compound; symmetry; system; measured; method; remark; result
W; Pm-3n; -0.75% biaxial strain in the (001) plane; unstrained W (Pm-3n): volume = 16.42 Å³/atom (diffraction); GFN1-xTB (tight binding); -; atomic volume 17.5 A^3/atom
CdBO2(OH); P21/c; -; -; r²SCAN; -; "EFG tensor eigenvalue Vzz for Cd -3.35 ×10²¹ V/m²; ηQ(Cd) 0.77; EFG tensor eigenvalue Vzz for H 2.35 ×10²¹ V/m²; ηQ(H) 0.14; unsigned quadrupole coupling constant (QCC) of H 0.163 MHz; highest-frequency H NQR line 0.128 MHz"
PtSiS; P2₁3, #198; -; -; r²SCAN; -; B0 159 GPa
NiRhVS₄; Imma, #74; -; -; r²SCAN; -; "EFG tensor eigenvalue Vzz for Ni -3.07 ×10²¹ V/m²; ηQ(Ni) 0.94; unsigned quadrupole coupling constant (QCC) of Ni 12.0 MHz; highest-frequency Ni NQR line 6.83 MHz; EFG tensor eigenvalue Vzz for Rh -1.96 ×10²¹ V/m²; ηQ(Rh) 0.00"
CaTmCuSe₃; Cmcm, #63; -; -; r2SCAN shifted to the HSE06 gap; -; "refractive index at 589 nm for light polarized along a 2.86; refractive index n along [010] at λ = 589 nm 2.79; n (E ∥ c, λ = 589 nm) 2.83"
Sb₄Te₃; R3̄m, #166; -; -; r2SCAN+rVV10; -; "optical reflectivity R at 450 nm 75 %; optical reflectivity R at 550 nm 71 %; optical reflectivity R at 633 nm 72 %; optical reflectivity R at 650 nm 72 %"
ordered Hg₀.₅Cd₀.₅Te; P4̄m2, #115; cadmium interstitial (Cdᵢ); -; HSE06; further charges may be stable; "(2+/+) double donor level above the valence band 0.71 eV; (2+/+) double donor level below the conduction band 0.01 eV; (+/0) donor level above the valence band 0.72 eV; (+/0) donor level below the conduction band 0.00 eV"
MgAl₂S₄; I4̄, #82; temperature: 300; -; HSE06; -; "κph at room temperature along the most thermally conductive direction, from the BTE at the HSE06 level 15.51 W/(m·K); κL,avg (300 K, isotopically pure, BTE, HSE06) 13.15 W/(m·K); relative contribution of four-phonon processes to the scattering of heat-carrying modes at room temperature, from the Boltzmann transport equation with HSE06 6.9 %; phonon mean free path at which the normalized cumulative κL reaches 0.5 (BTE with HSE06, T = 300 K) 97.1 nm; 300 K lattice thermal conductivity (LTC) along a from the Peierls–Boltzmann equation using HSE06 11.73 W/(m·K); HSE06-BTE κl ∥ b at room temperature 11.73 W/(m·K)"
Tm₅(BO₃)₂F₉; C2/c, #15; -; -; r²SCAN; -; "me* along a 0.83 m0; electron effective mass along b 0.94 m0; out-of-plane (⊥ ab) electron effective mass m* 1.1 m0"
HfZn₂Ga; P4/mmm, #123; -; -; r²SCAN; -; "Hf 5d partial density of states at the Fermi level per eV per Hf atom 0.69; Zn 3d partial density of states at the Fermi level per eV per Zn atom 0.010; Ga 4s partial density of states at the Fermi level per eV per Ga atom 0.006; Ga 4p partial density of states at the Fermi level per eV per Ga atom 0.15"
NiAuTe; Pnma, #62; -; -; r2SCAN+rVV10; -; E_form 0.02 eV/atom
TlF₃; Pnma, #62; -; -; r²SCAN; -; "pressure coefficient of the highest-frequency mode 3.5 cm-1/GPa; mode Grüneisen parameter of the highest-frequency phonon 0.45; smallest Gruneisen parameter of phonon modes at 50 cm-1 and above -1.2; bulk modulus (K) 65 GPa"
Ba₂Pd₃Bi₅; Ibam, #72; -; -; r2SCAN+rVV10; -; atomic volume 28.1 A^3/atom
a-Si₀.₆Pr₀.₄O₁.₈/GaN heterojunction; -; -; -; r2SCAN with hybrid band edges; "a learned potential made the glass; this method failed a lab check: barrier for electrons; 4f levels left out"; electron barrier height 2.845 eV
Sr2ZnSn3; P63/mmc; -; -; r²SCAN; -; E_form -0.62 eV/atom
PdZn on 4H-SiC(000-1); -; -; -; r²SCAN; -; interfacial energy 1.72 J/m²